First-principles data

Mg2PbSnSe4 in P2/m by DFT-LDA (remark: doubtful: it includes the strain energy of another functional's geometry) → enthalpy of formation -0.83 eV/atom
YScAu2O6 in P2/m, No. 10 by DFT (PBEsol) → enthalpy of formation -1.82 eV/atom
Co2FePdSe6 in R3, No. 146 by r2SCAN meta-GGA → enthalpy of formation -0.25 eV/atom
Ba2AgPd3Zn4 in C222 by r2SCAN+SOC (remark: doubtful: it includes the strain energy of another functional's geometry) → enthalpy of formation -0.44 eV/atom
Ag2IBr in I-42d, No. 122 by r2SCAN+rVV10 → enthalpy of formation -0.30 eV/atom
strontium indate in Ama2, No. 40 by DFT-LDA (remark: doubtful: it includes the strain energy of another functional's geometry) → enthalpy of formation -2.04 eV/atom
Ba2ZrF8 in Pnma, No. 62 by r2SCAN meta-GGA → enthalpy of formation -4.22 eV/atom
Li2B in R3m, No. 160 by r2SCAN+rVV10 → enthalpy of formation -0.11 eV/atom
FeGe2O4 in Imma, No. 74 by r2SCAN+U → enthalpy of formation -1.28 eV/atom
FeInVF6 in C2, No. 5 by r2SCAN+U → enthalpy of formation -2.63 eV/atom
CaLaCo in C2/m, No. 12 by r2SCAN+rVV10 → enthalpy of formation 0.09 eV/atom
CaZn7O12 in Im-3 by DFT (PBEsol) → enthalpy of formation -1.03 eV/atom
Nb2RhIrGe2 in Pm, No. 6 by r2SCAN meta-GGA → enthalpy of formation -0.70 eV/atom
Mg2Cd4S4TeSe in Cm, No. 8 by WC (remark: doubtful: it includes the strain energy of another functional's geometry) → enthalpy of formation -0.83 eV/atom
CeIrSiH in P4/nmm, No. 129 by r2SCAN meta-GGA → enthalpy of formation -0.97 eV/atom
disilicon dinitride oxide in Cmc21, No. 36 by rev-vdW-DF2 → enthalpy of formation -1.71 eV/atom; vs experimental value: formation enthalpy -888 kJ/mol, or -1.84 eV/atom (powder, 298.15 K, Knudsen-cell mass spectrometry)